Within DFT-r2SCAN, YPdAl₅ in P4/mmm, no. 123 (+0.5% strain applied along the [100] axis) is found to have a lattice constant c of 6.868 Å, a density of 4.287 g/cm³, a mean distance to the nearest neighbour of 2.679 Å, a shortest distance from Y to its first shell of neighbours of 2.976 Å, a longest distance from Y to its first shell of neighbours of 3.052 Å and a mean transverse strain of -0.075 %.
Within DFT-HSE06, Ca3N2 in P-3m1 (-1.2% biaxial strain in the (10-10) plane) is found to have a lattice constant c of 6.551 Å, a density of 2.879 g/cm³, a mean distance to the nearest neighbour of 2.404 Å, a shortest distance from Ca to its first shell of neighbours of 2.333 Å, a longest distance from Ca to its first shell of neighbours of 2.816 Å and a strain normal to the (10-10) plane of 1.722 %. Measurements on unstrained Ca3N2 (β, pseudohexagonal) find a density of 2.67 g/cm³ (theoretical density).
Within DFT-HSE06, PtS in P42/m (+1% biaxial strain in the (100) plane) is found to have a lattice constant c of 6.659 Å, a density of 10.98 g/cm³, a mean distance to the nearest neighbour of 2.324 Å, a shortest distance from Pt to its first shell of neighbours of 2.308 Å, a longest distance from Pt to its first shell of neighbours of 2.355 Å and a strain normal to the (100) plane of -1.020 %. Experiment gives unstrained PtS (P42/mmc) a density of 10.04 g/cm³ (298 K).
Within DFT-HSE06, Ca4Bi2O in I4/mmm (+1.5% uniaxial strain along [100]) is found to have a lattice constant c of 16.49 Å, a density of 5.255 g/cm³, a mean distance to the nearest neighbour of 2.713 Å, a shortest distance from Ca to its first shell of neighbours of 2.366 Å, a longest distance from Ca to its first shell of neighbours of 2.685 Å and a mean transverse strain of -0.343 %. Experimentally, unstrained Ca4Bi2O (I4/mmm) has c = 16.505 Å.
Ba₂SbSnP in P2₁/m, no. 11 was studied in DFT-r2SCAN (remark: doubtful), where its lattice constant c equals 11.10 Å.
NbAs in I41md (+1.2% biaxial strain in the (100) plane) was studied in DFT-r2SCAN, where its lattice constant c equals 11.92 Å, its density equals 7.818 g/cm³, its mean distance to the nearest neighbour equals 2.635 Å, its shortest distance from As to its first shell of neighbours equals 2.632 Å, its longest distance from As to its first shell of neighbours equals 2.645 Å and its strain normal to the (100) plane equals -1.094 %. Measurements on unstrained NbAs (I41md) find a = 3.453, c = 11.672 Å. Measurements on unstrained NbAs (tetragonal, I41md) find a density of 7.93 g/cm³.